Calculations on Li₂SrPuCl₈ in P2/m with HSE06 yield a calculated minimum direct band gap of 2.49 eV.

Calculations on Fr₃SiTe₃ in C2/m with r2SCAN+rVV10 yield a calculated minimum direct band gap of 2.16 eV, a calculated electronic band gap E_g with SOC included of 1.82 eV and a calculated lowest direct energy gap with spin–orbit effects of 2.01 eV.

With r2SCAN, we obtain for Li₂TaNbO₆ in R3 a calculated minimum direct band gap of 4.12 eV and a calculated electronic band gap E_g with SOC included of 4.00 eV.

Calculations on EuIr₄In₂Ge₄ in I4̄2m with HSE06 yield a calculated minimum direct band gap of 0.81 eV.

With HSE06, we obtain for CuB₂S₄O₁₆ in P1̄ a calculated minimum direct band gap of 4.46 eV.

Calculations on Ge₂ON₂ in Cc with HSE06 yield a calculated minimum direct band gap of 4.45 eV and a calculated electronic band gap E_g with SOC included of 4.25 eV.

With HSE06, we obtain for LiRhI₄ in C2/m a calculated minimum direct band gap of 1.82 eV, a calculated electronic band gap E_g with SOC included of 1.24 eV and a calculated lowest direct energy gap with spin–orbit effects of 1.67 eV.

With HSE06, we obtain for SrCu2SiSe4 in P3121 a calculated minimum direct band gap of 2.48 eV.

Calculations on YS2 in Pnma with r2SCAN yield a calculated minimum direct band gap of 1.56 eV.

With HSE06, we obtain for GaSbTe₃ in P2₁/m a calculated minimum direct band gap of 0.72 eV, a calculated electronic band gap E_g with SOC included of 0.46 eV and a calculated lowest direct energy gap with spin–orbit effects of 0.61 eV.

Calculations on AgSnF₆ in P1̄ with HSE06 yield a calculated minimum direct band gap of 2.97 eV and a calculated electronic band gap E_g with SOC included of 2.87 eV.

With HSE06, we obtain for tetragonal Ru2Si3 in P-4c2 a calculated minimum direct band gap of 0.87 eV and a calculated electronic band gap E_g with SOC included of 0.86 eV. Experimentally, it has a band gap of 0.44 eV (tetragonal (high-temperature), high-temperature phase, from resistivity, resistivity vs temperature) and a band gap of 0.44 eV (high-temperature, thermal gap).

With r2SCANh, we obtain for zincblende InSb in F4̄3m a calculated minimum direct band gap of 0.47 eV. In the lab, InSb (F-43m) shows a band gap of 0.18 eV (cubic, 300 K).

With HSE06+D3, we obtain for Te3SeO8 in P-1 a calculated minimum direct band gap of 4.06 eV, a mass density of 5.67 g/cc and an energy relative to the most stable decomposition products of -3 meV atom⁻¹.

With HSE06, we obtain for Rb₂PbIn₂O₆ in C2/m a calculated minimum direct band gap of 3.15 eV, a calculated electronic band gap E_g with SOC included of 3.08 eV and a calculated lowest direct energy gap with spin–orbit effects of 3.15 eV.

Calculations on Cs2LiFeH6 in P-3m1 with HSE06 yield a calculated minimum direct band gap of 3.47 eV.

With r2SCAN+rVV10, we obtain for CsKSiSe₃ in C2/m a calculated minimum direct band gap of 2.44 eV.

With HSE06, we obtain for Be(OH)₂ in P4₁2₁2 a calculated minimum direct band gap of 7.47 eV and a calculated electronic band gap E_g with SOC included of 7.47 eV.

With r2SCAN+rVV10, we obtain for ScTiSbO₆ in P321 a calculated minimum direct band gap of 3.13 eV.

Calculations on Ag₂TiTe₃ in C2/m with HSE06 yield a calculated minimum direct band gap of 0.87 eV, a calculated electronic band gap E_g with SOC included of 0.58 eV and a calculated lowest direct energy gap with spin–orbit effects of 0.80 eV.

With HSE06, we obtain for Fr₂Am₃O₆ in C2/m a calculated minimum direct band gap of 0.43 eV.

Calculations on K₇Li₅Ba₅Zn₆GeF₃₆ in Cm with HSE06 yield a calculated minimum direct band gap of 5.45 eV.

Calculations on orthorhombic LiGaS₂ with revPBE yield a calculated minimum direct band gap of 2.93 eV. In the lab, it shows a band gap of 4.15 eV (orthorhombic Pna21, single crystal, optical absorption).

Calculations on Mg₂SeS in P4̄m2 with HSE06 yield a calculated minimum direct band gap of 3.83 eV and a calculated electronic band gap E_g with SOC included of 3.72 eV.

Calculations on BaMgF6 in C2/m with HSE06 yield a calculated minimum direct band gap of 3.11 eV.

With r2SCAN0, we obtain for Dy₂Ti₂O₇ in Fd3̄m (remark: 4f levels left out) a calculated minimum direct band gap of 5.66 eV.

Calculations on BaAg₂SnS₄ in I222 with r2SCAN+rVV10 yield a calculated minimum direct band gap of 1.21 eV.

With HSE06, we obtain for W₂Si₃As₃Se₄ in P6̄ a calculated minimum direct band gap of 1.46 eV.

With r2SCAN, we obtain for LaYCrN₄ in P2₁/m a calculated minimum direct band gap of 1.75 eV.

Calculations on K₄V₂O₅Se₂ in C2/m with HSE06 yield a calculated minimum direct band gap of 2.40 eV and a calculated electronic band gap E_g with SOC included of 2.23 eV.

With HSE06, we obtain for C10H16BrN2S4Sb in P-1 a calculated minimum direct band gap of 3.58 eV, a calculated electronic band gap E_g with SOC included of 3.49 eV and a calculated lowest direct energy gap with spin–orbit effects of 3.53 eV.

Calculations on NaTi₂(P₂O₇)₂ in P1 with HSE06 yield a calculated minimum direct band gap of 1.81 eV.